Simulation summary

We ran HSE06 hybrid DFT on BaNb2O6 (Pmma) and found that its computed energy gap is 3.31 eV. When BaNb2O6 (C2221) is measured, the band gap is 3.77 eV (powder, diffuse reflectance). When NaLaSn<sub>2</sub>(P<sub>2</sub>S<sub>6</sub>)<sub>2</sub> (P1, triclinic) (no spin) is calculated with r2SCAN meta-GGA, the computed minimum direct band gap is 2.53 eV. We ran HSE06 hybrid DFT on K<sub>2</sub>Rh<sub>3</sub>S<sub>4</sub> (Fmmm, orthorhombic) and found that its computed minimum direct band gap is 1.64 eV. We ran r2SCAN meta-GGA on Sr<sub>2</sub>Ru<sub>3</sub>O<sub>8</sub> (C2/m, monoclinic) and found that its bulk elastic modulus is 127 GPa. We ran DFT (PBEsol) on ordered Hf<sub>0.5</sub>Ti<sub>1.5</sub>Ge (P-3m1, trigonal) (remark: doubtful: the average over energy may be far from the value at the Fermi level itself, and can even change the other way) and found that its density of states within about 0.4 eV of the Fermi energy is 0.733 states/eV per atom. When Ba<sub>2</sub>SrZn<sub>9</sub> (R-3m, rhombohedral) is calculated with r2SCAN meta-GGA, the absorptive part ε<sub>2</sub> of the interband dielectric function averaged from 800 to 2500 nm is 33. When Pb2Ti4O9F2 (C2/m) is calculated with r²SCAN+U, the bulk elastic modulus is 130 GPa. We ran HSE06 hybrid DFT on Mg2Zn2Se3Te (C2) and found that its V/N is 26.3 Å³ per atom. We ran r2SCAN meta-GGA on Y<sub>3</sub>Ag<sub>4</sub>AsS<sub>8</sub> (R-3m, rhombohedral) and found that its electron mass m* in the basal (ab) plane is 0.24 m_0 and its electron mass parallel to the c-axis is 0.37 m_0. We ran HSE06 hybrid DFT on stannite-type Cu<sub>2</sub>ZnGeTe<sub>4</sub> and found that its computed gap between the highest occupied and lowest unoccupied levels is 0.405 eV. We ran r²SCAN+rVV10 on ErH2(BH4) (Pban) (remark: 4f moments left out) and found that its net magnetization is 0.00 μB per atom. We ran r2SCAN meta-GGA on Bi3ScO6 (R-3) and found that its Fröhlich polaron constant α of conduction electrons is 2.71, its electron-polaron binding energy E<sub>b</sub> is 154 meV, its polaron mass for electrons is 2.1 m_0, its Fröhlich coupling constant α for holes is 2.97, its hole polaron stabilization energy is 170 meV and its m<sub>pol</sub> (holes) is 2.8 m_0. When a v<sub>Na</sub> center in Na<sub>14</sub>Mg<sub>2</sub>Te<sub>9</sub> (P-3, trigonal) (site 2c at 0 0 0.25, in the growth that favours it most) is calculated with r²SCAN+rVV10 with HSE06 band edges (remark: further charges may be stable), the formation energy ΔE<sub>f</sub> with the Fermi level at the center of the bandgap is 0.44 eV. When RuRh<sub>3</sub>(0001) (P6<sub>3</sub>/mmc, hexagonal) (8.6 Å film) is calculated with DFT-LDA, the density of states within about 0.2 eV of the Fermi energy is 1.518 states/eV per atom. When BaNdFe2O5 (P4/mmm) is calculated with r²SCAN+U, the V/N is 13.3 Å³ per atom. When it is measured, the volume is 13.35 Å³/atom (diffraction). We ran r2SCAN meta-GGA on ScHfRhIr (F-43m, cubic) and found that its bare Drude plasma energy is 5.60 eV, its first (lowest) plasmon energy is 12.67 eV, its plasmonic quality factor −ε<sub>1</sub>/ε<sub>2</sub> at 633 nm is 0.29, its absorptance averaged over the solar spectrum in the opaque limit is 42 %, its daylight transmittance of a 10 nm film is 46 % and its absorptive part ε<sub>2</sub> of the interband dielectric function averaged from 800 to 2500 nm is 30. When La<sub>2</sub>CuSn<sub>3</sub> (Fmmm, orthorhombic) is calculated with r2SCAN meta-GGA, the real permittivity ε′ at 633 nm is 1.1 and the optical dielectric constant (imaginary part, 633 nm) is 17. When RaSrPdF6 (Aea2) is calculated with r2SCAN meta-GGA, the electron effective mass along b is 18 m_0 and the electron effective mass along a is 18 m_0. When V5Si (Cmmm) is calculated with r2SCAN meta-GGA, the bulk elastic modulus is 201 GPa. When K<sub>6</sub>OBr<sub>2</sub>Cl<sub>2</sub> (C2/m, monoclinic) is calculated with r²SCAN+rVV10, the m<sub>e</sub>* is 0.58 m_0. When C10H8ClN3O2Zn (P-1) is calculated with r²SCAN+rVV10, the electron DOS effective mass is 6.7 m_0, the conduction band effective density of states N<sub>c</sub> at 300 K is 4.3e+20 per cm³, the CB1–CB2 separation is 0.26 eV, the hole effective mass m<sub>p</sub>* is 16 m_0, the density of states effective mass of holes is 9.4 m_0 and the N<sub>V</sub> (300 K) is 7.2e+20 per cm³. When CaCrSi<sub>2</sub>O<sub>6</sub> (C2/c, monoclinic) is calculated with r²SCAN+U, the energy above hull (E<sub>hull</sub>) is 77 meV per atom and the ρ is 3.51 g/cm³. When titanium(II) bromide (P-3m1, trigonal) is calculated with r²SCAN+U+rVV10, the u<sub>rms</sub> of Ti along c at 298 K is 0.136 Å, the r.m.s. amplitude of thermal vibration of Ti transverse to the c-axis at T = 298 K is 0.112 Å, the u<sub>rms</sub> of Br along c at 298 K is 0.123 Å and the r.m.s. amplitude of thermal vibration of Br transverse to the c-axis at T = 298 K is 0.121 Å. We ran r2SCAN meta-GGA on a neutral O vacancy in calcite-type ScBO3 (R-3c) (O-rich) and found that its unrelaxed defect formation energy is 7.09 eV and its net moment change is 0.0 Bohr magnetons.